DFT results

[r2SCAN+U+rVV10 shifted to the HSE06 gap] VAlInCl6 in P-31c, trigonal: no(589 nm) = 1.89, refractive index along the c axis at 589 nm = 1.91
[r2SCAN+U] double perovskite RuCoY2O6: EFG Vzz (Ru) = 13.1 ×10²¹ V/m², Ru quadrupolar asymmetry parameter ηQ = 0.31, size of the Ru NMR quadrupolar coupling CQ = 146 MHz, highest NQR transition frequency for Ru = 43.0 MHz
[HSE06] wurtzite GaN, Si_{Ga}-H_{i}: (2+/0) defect level above the top of the valence band = 2.32 eV, (2+/0) defect level below the bottom of the conduction band = 0.88 eV
[r2SCAN] Ti4N3S in P63/mmc, hexagonal: unscreened Drude plasma energy = 3.73 eV, minimum Drude plasma frequency over polarization directions = 3.06 eV, position of the lowest plasmon resonance = 16.03 eV, LSPR quality factor −ε′/ε″ (λ = 633 nm) = 1.2, solar absorptance of an opaque sample = 33 %, T_vis of a 10 nm film = 35 %
[r2SCAN + spin-orbit coupling] Sr2P2TeO9 in P-1, triclinic, electron carriers: maximum PF/τ at room temperature = 6.9 ×10¹⁰ W/(m K² s), maximum PF/τ at 600 K = 12 ×10¹⁰ W/(m K² s), maximum PF/τ at 900 K = 15 ×10¹⁰ W/(m K² s)
[WC] TaO in R-3m: volume = 10.9 Å³/atom; vs experiment: TaO (Fm-3m): volume = 10.81 Å³/atom (diffraction)
[r2SCAN] GaPtYLa in Amm2, orthorhombic: plasma frequency = 3.03 eV, √⟨v_F²⟩ = 3.75 ×10⁵ m/s, figure of merit ρ0λ = 21.2 ×10⁻¹⁶ Ω m², min. plasma freq. = 2.28 eV, maximum plasma frequency = 3.75 eV, product of resistivity and electron mean free path along the most favourable axis = 14.9 ×10⁻¹⁶ Ω m²
[r2SCAN+rVV10] CoYbCsS3 in Cmcm, orthorhombic: theoretical density = 4.96 g/cm^3
[r2SCAN] ZrGeO4 in I41/a: 16 component of the elastic stiffness tensor in Voigt notation = 23.3 GPa
[PBEsol] Ni6PtMn in P4/mmm, tetragonal, periodic 1/1 multilayer: theoretical density = 11.13 g/cm^3, mean nearest-neighbour (NN) spacing = 2.486 Å, unit-cell parameter a = 3.553 Å, lattice constant c = 7.118 Å, average bond length from Pt to its 12 closest atoms = 2.540 Å, average bond length from Mn to its 12 closest atoms = 2.489 Å
[r2SCAN] ZnS in P3m1: 11 component of the elastic stiffness tensor in Voigt notation = 130 GPa, 12 component of the elastic stiffness tensor in Voigt notation = 59.2 GPa, 13 component of the elastic stiffness tensor in Voigt notation = 45.1 GPa, 33 component of the elastic stiffness tensor in Voigt notation = 147 GPa, 44 component of the elastic stiffness tensor in Voigt notation = 30.6 GPa, 14 component of the elastic stiffness tensor in Voigt notation = -4.4 GPa
[r2SCAN] Pt4CaGe12 in Im-3, cubic: Re(ε) at 633 nm = -0.05, imaginary permittivity ε″ at 633 nm = 12
[r2SCAN] In2Ti4CN in P-3m1, trigonal: EFG Vzz (In) = -23.3 ×10²¹ V/m², In quadrupolar asymmetry parameter ηQ = 0.00, size of the In NMR quadrupolar coupling CQ = 435 MHz, highest NQR transition frequency for In = 72.4 MHz, EFG Vzz (C) = 0.21 ×10²¹ V/m², C quadrupolar asymmetry parameter ηQ = 0.00
[HSE06] Bi2Mg2Ba in P-3m1, trigonal: theoretical smallest valence-to-conduction band separation at the same k-point = 1.12 eV
[r2SCAN] NiCoCaSi2 in I-4m2, tetragonal, (001)-oriented surface, top layer half a layer of Ca, then Si: local magnetic moment of the topmost Co atoms = 0.96 μB
[r2SCAN with HSE06 band edges] ferroelectric NbLiO3 in R3c, rhombohedral, point defect Al_{Li} (remark: further charges may be stable): zero-phonon line energy E_ZPL for capture of a hole by the defect with charge +1 = 4.41 eV, Franck-Condon shift dFC for capture of a hole by a center of charge +1 = 0.76 eV, mean phonon energy ħω for hole capture at q = +1 = 88 meV, lower bound on the Huang–Rhys factor S for hole capture in charge state +1 = 8.6, crossing-point barrier for nonradiative multiphonon hole capture by the center in charge state +1 = 4.41 eV, PL peak position for radiative hole capture by the +1 charge state = 3.65 eV